According to PBEsol, rock-salt scandium antimonide has an elastic Debye temperature of 298.3 K.

At the r2SCAN+rVV10 level, KMgBO3 (space group P63/mmc) (remark: without LO-TO splitting) shows a highest zone-center phonon of 1192 cm-1.

According to r2SCAN+U, CoMnF₆ (space group P2₁/c) has a density of 3.88 g/cm³ and an energy above competing phases of -35 meV/atom.

At the SCAN level, ScP₂ (space group P6/mmm) shows a volume of 16.8 Å³/atom.

At the HSE06 level, CsAc₂CuSe₄ (space group Cmcm) shows a computed band gap of 2.02 eV.

At the PBEsol level, AgCuSn₂ (space group P3̄m1) shows a lowest optical phonon at the zone centre (negative if imaginary) of 97.15 cm⁻¹, a resistivity from phonons at 300 K (in the basal plane) of 6.997 μΩ cm, a resistivity from phonons at 300 K (along c) of 11.16 μΩ cm, an electron-phonon coupling constant λ of 0.388 and an electrons' mean free path at 300 K of 13.18 nm.

According to HSE06@PBE, InGaAlSb₃(010) surface (space group Imm2) (8.9 Å film) has a computed smallest direct gap of 1.145 eV.

At the r2SCAN level, α-nickel(II) sulfide shows a shear modulus of 51 GPa and a Young's modulus of 133 GPa.

At the r2SCAN+rVV10 level, SrSiH (space group Cmcm) shows a formation energy of -0.50 eV/atom.

According to PBE, potassium tetrafluoromanganate(III) (space group P1̄) has a largest atomic moment of 3.12 μB, a magnetisation of 0.44 T and a lead of parallel spins over the best other order of 8 meV per magnetic atom. Experimentally, KMnF4 (P21/c) has an ordered moment of 2.83 μB (for Mn, 1.5 K, neutron powder diffraction).

At the RPBE level, MgSc₂C₂ (space group P3̄m1) shows a computed band gap of 0.00 eV.

According to r2SCAN+rVV10, YCBr (space group C2/m) has a formation energy of -1.31 eV/atom.